Computed values

r2SCAN predicts that Hg2Cd2S3Se in Pmm2 has a volume of 27 Å³ per atom.

PBEsol gives PbAgTeF in P4/nmm a volume of 22 Å³ per atom.

r2SCAN gives ordered Ta0.5Nb0.5C in R-3m a volume of 11 Å³ per atom.

r2SCAN+rVV10 predicts that Cu2Mo(NH3)4(CN)8 in Fdd2 has a volume of 12 Å³ per atom.

PET-OMAD-S (machine-learned potential) predicts that Cd2Y3 in P4/mmm (at 6 GPa) has a volume of 24 Å³ per atom.

r2SCAN predicts that YAg2Si2 in I4/mmm has a volume of 18 Å³ per atom.

r2SCAN gives HfTiSi2O8 in I-4m2 a volume of 10 Å³ per atom.

r2SCAN0 gives Ba2CuSi2O7 in P-421m a volume of 15 Å³ per atom. When Ba2CuSi2O7 (P-421m) is measured, the volume is 15.19 Å³/atom (diffraction).